Calculated properties

According to r2SCAN, Ca1 P2 Rh2 (I4/mmm, no. 139) has an energy above the ground-state hull of 32 meV/atom, a cohesion energy of 5.01 eV/atom, a N(EF) of 0.63 per eV per atom, a γ_band of 7.45 mJ/(mol K²) and a crystallographic density Dx of 6.57 g/cc. Experiment gives Ca1 P2 Rh2 (I4/mmm) a Sommerfeld coefficient of 10.7 mJ/(mol K²) (by heat capacity, on single crystals). According to r2SCAN, Y3Cu4P4O2 (I4/mmm) has an energy above the ground-state hull of 18 meV/atom, a cohesion energy of 5.15 eV/atom, a N(EF) of 0.17 per eV per atom, a γ_band of 5.1 mJ/(mol K²) and a crystallographic density Dx of 5.68 g/cc.